Computed values

SrCaGa2, (010) film, ~8 Å thick, indexed on the ordered crystal's axes, outermost Ca replaced by Mg by HSE06 → computed band gap 0.00 eV
SrGe4O9 [C2] by DD-r²SCANH with spin-orbit coupling → computed band gap 6.74 eV
Gd3SiSe2 [Immm] by HSE06 → computed band gap 0.00 eV
Ba2CaAu4Ga3 [P-4m2] by r2SCAN → computed band gap 0.00 eV
KBa2O6I [R-3], uniaxial strain ε = +1.6% along [11-20] by vdW-DF-cx (remark: doubtful: the cells may differ in a second way, such as a distortion that only some of them made, so their differences needn't come from the stated change) → computed band gap 2.92 eV
marcasite-type FeSe2 by vdW-DF3-opt2 → computed band gap 0.32 eV [measured: band gap = 0.9 eV]
PrInO3 [Pnma] by HSE06 (remark: 4f levels left out) → computed band gap 4.24 eV
C22H30CoN12O8 [P-1] by HSE06 → computed band gap 4.16 eV
Tl2ZrW3O12 [C2] by HSE06 → computed band gap 4.33 eV
perovskite KCuF3 [I4/mcm] by LDA → computed band gap 0.00 eV
MgZr4N5 [I4/m] by r2SCAN → computed band gap 0.00 eV
NbV2Si [Ama2] by r2SCAN → computed band gap 0.00 eV
BeHg3S4 [R3m] by OFR2 (remark: doubtful: the gap is so narrow that the bands may be crossed or inverted) → computed band gap 0.12 eV
Y6Rh2Al5ZnGe4 [Amm2] by HSE06 → computed band gap 0.00 eV
CuCrP2Se6 [C2] by r²SCAN+rVV10 → computed band gap 0.63 eV
La2NiAl4Ge2 [I4/mmm], (1 0 0) facet, slab thickness = 8.5 Å by PBEsol → computed band gap 0.00 eV
Sn2P2Se6 [P21/c], structure from r2SCAN with the rVV10 vdW correction by r²SCAN with spin-orbit coupling → computed band gap 1.35 eV [measured: band gap = 1.73 eV (single crystal)]
hexagonal La2O2S, r²SCAN-relaxed geometry by an optimally tuned hybrid with spin-orbit coupling → computed band gap 4.76 eV
InClF2 [Cmcm] by G0W0 with spin-orbit coupling → computed band gap 5.31 eV
chalcopyrite MgGeP2 by TASK → computed band gap 2.20 eV [measured: MgGeP2 (sphalerite, F-43m): band gap = 2.0 eV]
Ce3SbSe2 [P-3m1] by HSE06 → computed band gap 0.00 eV
C7H9NO2Se [P1], ε = +2.4% along [001], all other strain components zero by HSE06+D3 (remark: doubtful: a control may not isolate what it is meant to, or may not be quite as described) → computed band gap 5.22 eV
CsCl-type CsI, structure from r2SCAN with the rVV10 vdW correction by r²SCANh → computed band gap 5.18 eV [measured: band gap = 6.4 eV (host lattice of activated phosphor)]
CaF2 [Pnma] by HSE06 → computed band gap 10.02 eV [measured: CaF2 (Fm-3m): band gap = 12.0 eV]